Simulation summary

orthorhombic Mg1 Rh2 Si1 (No. 63) was studied in PBEsol+DMFT, where its Sommerfeld coefficient γ equals 4.620 mJ/(mol K²).
1T-TiTe2 was studied in PBEsol+DMFT, where its Sommerfeld coefficient γ equals 3.813 mJ/(mol K²).
Within r2SCAN, orthorhombic Ba1 Mg5 Si3 (No. 63) is found to have an energy above the convex hull of 37 meV/atom, an atomisation energy per atom of 3.00 eV per atom, a DOS at the Fermi level of 0.03 per eV per atom, a band-structure Sommerfeld coefficient γ_band of 0.54 mJ/(mol K²) and a crystallographic density D_x of 2.73 g/cm³.
monoclinic C3 V2 Zr2 (No. 12) was studied in PBEsol+DMFT, where its Sommerfeld coefficient γ equals 8.407 mJ/(mol K²).
hcp Ag (P63/mmc) was studied in r2SCAN, where its energy above the convex hull equals 4 meV/atom, its atomisation energy per atom equals 2.87 eV per atom, its DOS at the Fermi level equals 0.27 per eV per atom, its band-structure Sommerfeld coefficient γ_band equals 0.63 mJ/(mol K²) and its crystallographic density D_x equals 10.34 g/cm³. As measured, Ag (Fm-3m) has a cohesive energy of 2.95 eV per atom (0 K) and a Sommerfeld coefficient of 0.644 mJ/(mol K²) (low-temperature heat capacity). As measured, Ag (phase not stated) has a density of 10.5 g/cm³ (293 K, cubic).
monoclinic Pd3 Rh2 Ti4 (No. 12) was studied in r2SCAN, where its energy above the convex hull equals 66 meV/atom, its atomisation energy per atom equals 5.30 eV per atom, its DOS at the Fermi level equals 0.79 per eV per atom, its band-structure Sommerfeld coefficient γ_band equals 16.83 mJ/(mol K²) and its crystallographic density D_x equals 8.77 g/cm³.
monoclinic Hf1 O3 Pb1 (No. 11) was studied in PBEsol, where its frequency of the lowest Γ-point optical mode (negative values denote imaginary frequencies) equals 55.99 1/cm, its α_V/3 (300 K) equals 8.489 10⁻⁶/K, its Grüneisen γ(300 K) equals 0.947, its heat capacity at constant pressure (300 K) equals 101.60 J/(mol K) and its entropy S at T = 298.15 K equals 121.20 J/(mol K).
Within r2SCAN, monoclinic Cr3 Se8 Sn2 (No. 12) is found to have a constant-volume heat capacity at 50 K of 107 J/(mol K), a constant-volume heat capacity at 100 K of 220 J/(mol K), a constant-volume heat capacity at 200 K of 290 J/(mol K), a constant-volume heat capacity at 298 K of 308 J/(mol K), a constant-volume heat capacity at 600 K of 320 J/(mol K) and a constant-volume heat capacity at 1000 K of 322 J/(mol K).
Within r2SCAN, orthorhombic Al1 Ca2 Cu1 O5 (No. 46) is found to have a constant-volume heat capacity at 50 K of 16.2 J/(mol K), a constant-volume heat capacity at 100 K of 64.8 J/(mol K), a constant-volume heat capacity at 200 K of 136.8 J/(mol K), a constant-volume heat capacity at 298 K of 172.8 J/(mol K), a constant-volume heat capacity at 600 K of 207.9 J/(mol K) and a constant-volume heat capacity at 1000 K of 218.7 J/(mol K).
Within PBEsol+DMFT, orthorhombic Nb1 Pd2 W1 (No. 47) is found to have a Sommerfeld coefficient γ of 5.840 mJ/(mol K²).
monoclinic Mn1 S4 Ta1 (No. 12) was studied in r2SCAN+rVV10, where its energy above the convex hull equals 26 meV/atom, its atomisation energy per atom equals 5.00 eV per atom, its DOS at the Fermi level equals 0.29 per eV per atom, its band-structure Sommerfeld coefficient γ_band equals 4.14 mJ/(mol K²), its crystallographic density D_x equals 5.14 g/cm³ and its formation energy with SOC equals -0.984 eV per atom.
Within r2SCAN, Zr2FeCo6 (C2/m) is found to have an energy above the convex hull of 73 meV/atom, an atomisation energy per atom of 5.09 eV per atom, a DOS at the Fermi level of 0.80 per eV per atom, a band-structure Sommerfeld coefficient γ_band of 17.10 mJ/(mol K²) and a crystallographic density D_x of 8.26 g/cm³.
Within r2SCAN, tetragonal Fe1 Ge1 Rh1 (No. 129) is found to have an energy above the convex hull of 36 meV/atom, an atomisation energy per atom of 5.00 eV per atom, a DOS at the Fermi level of 0.27 per eV per atom, a band-structure Sommerfeld coefficient γ_band of 1.92 mJ/(mol K²) and a crystallographic density D_x of 9.43 g/cm³.
orthorhombic Nb1 Sb1 Ta2 (No. 40) was studied in r2SCAN, where its energy above the convex hull equals 1 meV/atom, its atomisation energy per atom equals 6.45 eV per atom, its DOS at the Fermi level equals 0.31 per eV per atom, its band-structure Sommerfeld coefficient γ_band equals 2.92 mJ/(mol K²), its crystallographic density D_x equals 13.06 g/cm³ and its formation energy with SOC equals -0.233 eV per atom.
fluorite-type PtAl2 (Fm-3m) was studied in r2SCAN, where its energy above the convex hull equals 0.0 meV/atom, its atomisation energy per atom equals 5.25 eV per atom, its DOS at the Fermi level equals 0.38 per eV per atom, its band-structure Sommerfeld coefficient γ_band equals 2.70 mJ/(mol K²), its crystallographic density D_x equals 8.04 g/cm³ and its formation energy with SOC equals -0.962 eV per atom. When it is measured, the density is 7.963 g/cm³ (X-ray) and the formation enthalpy is -252 kJ/mol (quoted from the de Boer and Pretorius compilations).
tetragonal Al1 Co2 Fe1 (No. 123) was studied in r2SCAN, where its energy above the convex hull equals 34 meV/atom, its atomisation energy per atom equals 4.79 eV per atom, its DOS at the Fermi level equals 0.22 per eV per atom, its band-structure Sommerfeld coefficient γ_band equals 2.04 mJ/(mol K²) and its crystallographic density D_x equals 7.30 g/cm³.